DFT results

r2SCAN gives intermetallic FePtNi$_4$ in C2/m, no. 12 (+5.4% [001]/[010] shear strain) a calculated band gap of 0.00 eV.
r2SCAN+D3(BJ) gives a freestanding sheet of Au$_2$BrI in P4$_2$cm, no. 101 (1L) a calculated band gap of 2.07 eV.
HSE06 gives the potassium europium tantalum oxide K$_2$EuTa$_5$O$_{15}$ in Pbam, no. 55 a calculated band gap of 2.30 eV.
HSEsol gives a (100)-cut slab of barium palladium antimonide BaPd$_2$Sb$_2$ (around 7 angstroms thick, outermost palladium swapped out for nickel) a calculated band gap of 0.00 eV.
HISS gives the (010) surface plane of titanium tungsten nickel silicide TiWNi$_2$Si$_2$ in P2$_1$/m, no. 11 (thickness t = 9.0 Å) a calculated band gap of 0.00 eV.
HSE06 predicts that Ni$_2$Fe$_3$Sb(PO$_4$)$_6$ in R3, no. 146 has a calculated band gap of 4.13 eV.
HSE06 gives silver sulphate (Ag$_2$SO$_4$) in I$\bar{4}$2m, no. 121 a calculated band gap of 2.62 eV. Measurements on Ag2SO4 (Fddd) find an optical gap of 3.86 eV (at room temperature, by diffuse reflectance, on a polycrystalline sample).
HSE06 predicts that the lithium gold sulfide LiAuS$_2$ in C2/m, no. 12 has a calculated band gap of 0.67 eV.
PBEsol predicts that defect chalcopyrite mercury indium selenide has a calculated band gap of 0.51 eV. Experimentally, it has a band gap of 1.58 eV (experimental column of Table 2).
HSE06 gives Ce5CmP6 in C2/m a calculated band gap of 0.00 eV.
HSE06 gives the gold indium antimonide Au$_6$InSb in I4/mmm, no. 139 a calculated band gap of 0.00 eV.
HSE06 predicts that Ga$_2$AlB$_2$As$_5$ in Cm, no. 8 ((010) in-plane biaxial strain of +1%, no out-of-plane cell relaxation) has a calculated band gap of 1.17 eV.